Simulation summary

trigonal AuCl6InZr (P3m1, No. 156) / r2SCAN meta-GGA (remark: doubtful: the cell and its end members may not have kept one structure) / mixing energy relative to In2ZrCl6 and Au2ZrCl6 in the P-3m1 structure -1.220 meV/atom
orthorhombic GaMg3Rh (Pmmn, No. 59) / r2SCAN meta-GGA / real dielectric function ε_1(633 nm) -5.4 / ε_2 at 633 nm 18
Ag3In2 (P-3m1) / r2SCAN meta-GGA / formation energy per atom -0.04 eV atom⁻¹
TaNbO5 (P21/m) / r2SCAN meta-GGA / calculated energy gap 2.62 eV
rhombohedral CrP2Se6 (R3, No. 146) / PBEsol+DMFT / largest screened d-shell local moment in the paramagnetic phase 2.935 μ_B / largest instantaneous d-electron local moment 3.243 μ_B
tetragonal Br5K2Mn (I4mm, No. 107) / r2SCAN+U+rVV10 / calculated energy gap 0.52 eV
Hf3SnO8 (P2), interstitial O, in the growth that favours it most / r2SCAN with HSE06 band edges / formation energy at the VBM for charge state +4 2.23 eV / formation energy at the VBM for charge state +2 1.40 eV / formation energy at the VBM for charge state +1 1.87 eV / formation energy at the VBM for charge state 0 2.89 eV / formation energy at the VBM for charge state -1 5.70 eV
monoclinic IrLi4O6Ti (C2, No. 5) / HSE06 hybrid DFT / largest absolute integrated magnetization in any Ir atomic sphere 0.51 μ_B
rhombohedral La4O12Ti3 (R-3, No. 148), (11-20) in-plane biaxial strain of -3%, no out-of-plane cell relaxation / HSE06 hybrid DFT / calculated E_g^dir 4.379 eV [experimental value: unstrained La4O12Ti3 (R-3): band gap = 3.9 eV (powder, diffuse reflectance)]
cubic MgNiRuSi (F-43m, No. 216) / r2SCAN meta-GGA / interband part of Im ε(ω) at a photon energy of 0.5 eV 46 / interband part of Im ε(ω) at a photon energy of 0.75 eV 34 / interband part of Im ε(ω) at a photon energy of 1 eV 27 / interband part of Im ε(ω) at a photon energy of 1.25 eV 24 / interband part of Im ε(ω) at a photon energy of 1.5 eV 21 / interband part of Im ε(ω) at a photon energy of 2 eV 15
calcite CaCO3 (R-3c) / rVV10 / formation energy per atom -2.41 eV atom⁻¹ [experimental value: formation enthalpy = -1206.9 kJ/mol (limestone (calcite), 298.15 K)]
monoclinic C7H3AgN2O6 (P2_1/c, No. 14), (001) face, outermost layer O, subsurface Ag, from the bulk band edges / r2SCAN+rVV10 / valence band maximum below the vacuum level 6.21 eV